Computed values

r2SCAN meta-GGA gives ScWB4 [Cmmm] (no spin) a B0 of 262 GPa.
PET-OMAD-S (machine-learned potential) gives body-centered cubic Rb (at 4 GPa) a B0 of 14 GPa. In the lab, Rb (bcc, Im-3m) at ambient pressure shows a bulk modulus of 2.5 GPa.
DFT (PBE) gives Sm3Pt4Al4 [Immm] a B0 of 114 GPa.
r2SCAN meta-GGA predicts that Ta4V5Cr3 [P-6m2] has a B0 of 227 GPa.
PET-OMAD-S (machine-learned potential) predicts that rock-salt CaSe [Fm-3m] has a B0 of 48 GPa. In the lab, it shows a bulk modulus of 51 GPa.
DFT (PBEsol) gives Si2GeSn [Fmm2] (-1.5% uniaxial strain along [010]) a B0 of 66 GPa.
DFT (PBEsol) gives LiCa [P4/mmm] a B0 of 17 GPa.
DFT (PBEsol) gives Ca2Sb [I4/mmm] a B0 of 38 GPa.
r²SCAN+rVV10 gives RbSnS4 [P21/c] a B0 of 22 GPa.
DFT (PBEsol) gives α-Mg3Sb2 (at 2 GPa) a B0 of 54 GPa. Experiment gives Mg3Sb2 (trigonal CaAl2Si2-type, P-3m1) at ambient pressure a bulk modulus of 38 GPa (300 K, equation of state fit to powder XRD).
DFT (PBE) gives ZrVW [Amm2] a B0 of 175 GPa.
r2SCAN meta-GGA predicts that CoRhF6 [R-3] has a B0 of 48 GPa.
DFT (PBEsol) predicts that ε-TiH2 has a B0 of 151 GPa. In the lab, it shows a bulk modulus of 142 GPa (powder, synchrotron X-ray diffraction to 90 GPa).
r²SCAN+rVV10 predicts that NaYBe4N4 [I4/mcm] has a B0 of 103 GPa.
r²SCAN+rVV10 gives Cs2LiAlSb2 [Ibam] a B0 of 20 GPa.
MEAM (force field) gives NiPd [P-3m1] (2 + 2 superlattice) a B0 of 186 GPa.
PET-OMAD-S (machine-learned potential) predicts that matlockite-type PbFBr has a B0 of 43 GPa.
PET-OMAD-S (machine-learned potential) predicts that RuTaAl2 [I4/mmm] has a B0 of 174 GPa.
DFT (PBEsol) gives TiMoN2 [P-6m2] a B0 of 332 GPa.
r2SCAN meta-GGA predicts that BeWO4 [F-43m] has a B0 of 88 GPa.
EAM (force field) predicts that TiMo2 [P-3m1] has a B0 of 177 GPa.
DFT (PBEsol) gives TiTa2VC4 [P4/mmm] a B0 of 319 GPa.
r2SCAN meta-GGA gives V4BeGeC2 [P-6m2] a B0 of 180 GPa.
PET-OMat-S (machine-learned potential) gives FeCo2Ni [P-6m2] a B0 of 150 GPa.